Crystal  Space group  Case  Functional  Remark  Result  measured
HfCo2In  Fm-3m  -  PBEsol+SOC  -  density of states within about 0.2 eV of the Fermi energy 0.431 states/eV per atom; maximum local spin moment 0.617 μB; max. abs. orbital moment on a single atom 0.034 μB  -
trigonal LiSe2Zr  #164  (10-12) facet  r²SCAN  -  WF 3.65 eV  -
orthorhombic CoF8FeNa2  #65  -  r²SCAN+U shifted to the HSE06 gap  -  absorption threshold for vertical transitions at α = 1 μm⁻¹ 4.71 eV; computed absorption onset energy minus bandgap 1.09 eV; absorption threshold for vertical transitions at α = 10 μm⁻¹ 5.02 eV; α_direct at λ = 589 nm 0.00 per μm; ideal solar cell efficiency for a 0.5 μm thick absorber with direct absorption only 0.1 %  -
orthorhombic As2Ga3InSb2  #38  -  LDA  -  volume 26.3 Å³ per atom  -
Sc4GeSiC2  P-6m2  -  r²SCAN  -  avg. Bader charge (Sc) 1.67 e; avg. Bader charge (Ge) -1.14 e; avg. Bader charge (Si) -1.18 e; avg. Bader charge (C) -2.19 e  -
tetragonal CeSb  #123  -  r²SCAN+rVV10  -  largest spin magnetic moment in an atom-centered sphere 1.21 μB  CeSb (Fm-3m): ordered moment = 2 μB (for Ce, roughly)
ZrMoGa3  C2/m  -  r²SCAN  -  theoretical density 7.99 g cm⁻³; signed distance to the hull of all other phases (positive above) 40 meV atom⁻¹; crystal binding energy relative to isolated atoms 4.39 eV/atom; N(EF) 0.37 per eV per atom  -
ferroelectric orthorhombic HfO2  -  lanthanum–lanthanum complex (La_Hf–La_Hf)  HSE06  the host may rearrange around La_Hf–La_Hf(+1)  (+1/0) level relative to the valence band maximum 0.69 eV; (+1/0) level's depth below the conduction band minimum 5.40 eV  -
hexagonal GeNbPd  #186  -  PBEsol  -  E_form -0.44 eV/atom  -
TiN(001) on CaF2(111) (fluorite structure)  -  -  r²SCAN+rVV10 with HSE06 band edges  -  Ec − EF at the interface 2.20 eV  -
orthorhombic IrNb2Pd2  #71  -  r²SCAN  -  magnitude of the Pd quadrupole coupling constant 73.5 MHz; highest NQR transition frequency for Pd 21.6 MHz  -
tetragonal Ca2GaLaN  #123  -  r²SCAN  -  theoretical density 4.22 g cm⁻³  -
rhombohedral S2SnV  #166  -  r²SCAN  -  Drude plasma energy ħΩ_p 3.67 eV; rms electron group velocity at EF 4.45 ×10⁵ m/s; ρλ 21.1 ×10⁻¹⁶ Ω m²; smallest principal plasma frequency 1.56 eV; maximum plasma frequency 4.36 eV; ρ × λ (best axis) 15.9 ×10⁻¹⁶ Ω m²  -
cubic TiTc(111)/hexagonal WC(10-11) interface  -  -  r²SCAN+rVV10  -  work of separation (WoS) 5.49 J/m^2; shortest distance across the interface 2.06 angstrom; contact potential difference Φ(TiTc) − Φ(WC) 0.0598 eV  -
non-crystalline SnGeAsSe (atomic ratio Sn:Ge:As:Se = 15:7:13:65)  -  -  r²SCAN with HSE06's shift  a learned potential made the glass  real part of the refractive index at 1550 nm 2.870  -
orthorhombic AlB4BeMn4  #51  -  r²SCAN  -  magnetization M 0.00 μB/atom  -
tetragonal Sn2YZn  #129  -  PBEsol + spin-orbit coupling  -  electron–phonon mass-enhancement parameter λ 0.67; relative contribution of the three lowest phonon branches to λ 51 %; superconducting Tc 1.3 K; superconducting critical temperature Tc (anisotropic calculation) 1.3 K; McMillan superconducting critical temperature 1.6 K; Allen-Dynes superconducting critical temperature 1.7 K  -
HfSi4C3Ge2  Imm2  -  PET-OMAD-S (machine-learned potential)  doubtful: it includes the strain energy of another functional's geometry  E_form 0.08 eV/atom  -
tetragonal BaS3  #113  hydrogen in an interstitial position  r²SCAN+rVV10 with HSE06 band edges  -  (+1/0) level relative to the valence band maximum 0.88 eV; (+1/0) level's depth below the conduction band minimum 1.59 eV; (0/-1) level relative to the valence band maximum 1.08 eV; (0/-1) level's depth below the conduction band minimum 1.39 eV  -
tetragonal O5S2Ti2Y2  #139  hole-type charge carriers  r²SCAN + spin-orbit coupling  The undoped crystal's own electrons and holes change the coefficient by 10 μV/K or more up to 10¹⁸ per cm³ at 900 K, and the second set's often at heavier doping and lower temperature too. Those values hang on the gap, and on giving electrons and holes the same relaxation time. r2SCAN usually makes a gap too narrow. HSE06 gives these bands a gap of 1.91 eV  S (300 K, doping 1e+18 cm⁻³) 513 uV/K; S (300 K, doping 1e+19 cm⁻³) 317 uV/K; S (300 K, doping 1e+20 cm⁻³) 140 uV/K; S (300 K, doping 1e+21 cm⁻³) 55 uV/K  -
ε-NiIn  P6/mmm  -  r²SCAN  -  (1/ρ)(dρ/dT) at 300 K 0.36 % per K; 77 K resistivity 1.3 μΩ·cm; 8 nm wire resistivity at 300 K along the best of three axes 8.4 μΩ·cm; 300 K current-weighted mean free path of conduction electrons 17 nm; Drude relaxation time at 300 K 22 fs; Wiedemann–Franz electronic thermal conductivity at 300 K 89 W m⁻¹ K⁻¹  -
tetragonal CeFe2Ge2  #139  -  r²SCAN  -  N_5d(EF) of Ce in states/(eV·Ce atom) 0.28; N_4f(EF) of Ce in states/(eV·Ce atom) 0.72; N_3d(EF) of Fe in states/(eV·Fe atom) 0.36; N_4s(EF) of Ge in states/(eV·Ge atom) 0.004; N_4p(EF) of Ge in states/(eV·Ge atom) 0.088  -
In2Si2O7  Fd-3m  -  r²SCAN  -  stiffness matrix element C11 468 GPa; stiffness matrix element C12 160 GPa; stiffness matrix element C44 86.1 GPa  -
Ta3ReS8  P-6m2  -  r²SCAN+D3(BJ)  -  computed band gap 0.00 eV  -